DFT results

Q: What does GGA-PBEsol give for AgCsK2O2 (space group I4/mmm, #139)?
A: The computed band gap is 1.61 eV.

Q: What does GGA-PBEsol give for AlNaS2 (space group R-3m, #166)?
A: The computed band gap is 2.49 eV.

Task: estimate the r²SCAN+rVV10 result for Tl2TiCl6 (space group Fm-3m).
Answer: computed band gap 2.20 eV

Task: estimate the r²SCAN result for Al6LaPt4 (space group P-6m2, #187).
Answer: computed band gap 0.00 eV

Task: estimate the rVV10 result for C20Cl14N4 (space group P-1, #2) (at a pressure of 3 GPa).
Answer: computed band gap 1.18 eV

Q: What does r²SCAN+rVV10 give for Al6C3N2 (space group R-3m, #166)?
A: The computed band gap is 0.00 eV.

Task: estimate the HSE result for the (101) surface of Zr5Al3 (space group I4/mcm) (9.6 Å film).
Answer: computed band gap 0.00 eV

Task: estimate the HSE result for Ba4CN4 (space group Pnma, #62).
Answer: computed band gap 2.02 eV

Task: estimate the r²SCAN result for Cl2CuFTl (space group I4/mcm, #140).
Answer: computed band gap 0.64 eV

Q: What does HISS give for Li6SrZn4 (space group P-6m2, #187)?
A: The computed band gap is 0.00 eV.

Q: What does HSE give for the (100) surface of CaIrFeGe2 (space group I-4m2) (6.1 Å film)?
A: The computed band gap is 0.00 eV.

Task: estimate the r²SCAN result for AsTe (space group Fm-3m, #225).
Answer: computed band gap 0.00 eV

Q: What does HSE give for Cs2NaO12Pu3 (space group R-3m, #166)?
A: The computed band gap is 2.44 eV.

Q: What does HSE give for AlO6SbSr2 (space group Fm-3m, #225)?
A: The computed band gap is 4.23 eV.

Q: What does r²SCAN give for EuCO2Cl (space group C2/m)?
A: The computed band gap is 0.14 eV.

Q: What does r²SCAN give for Zr2Ni2Ga (space group Immm)?
A: The computed band gap is 0.00 eV.

Q: What does HSE give for NaCaCeBr6 (space group P-31c)?
A: The computed band gap is 4.82 eV.

Q: What does HISS give for Al3Ta2 (space group C2/m, #12) (in the V2Al3 lattice)?
A: The computed band gap is 0.00 eV.

Task: estimate the HSE result for Al4GeSnTe2 (space group I-4, #82) (+2.4% [110] uniaxial strain, lateral dimensions fixed).
Answer: computed band gap 1.38 eV

Task: estimate the HSE result for Ga2AsPSe6Te2 (space group P1).
Answer: computed band gap 1.15 eV

Task: estimate the HSE result for gold monosulfide (AuS) (space group C2/m, #12).
Answer: computed band gap 0.60 eV

Task: estimate the HSE result for C10H5ClO3 (space group P-1, #2).
Answer: computed band gap 3.85 eV

Q: What does HSE give for copper aluminum ditelluride (CuAlTe2) (space group R3m, #160) (remark: doubtful)?
A: The computed band gap is 0.27 eV.
As measured, CuAlTe2 (I-42d) has a band gap of 2.06 eV.

Q: What does r²SCAN+rVV10 give for AtK3O (space group Pm-3m, #221)?
A: The computed band gap is 1.17 eV.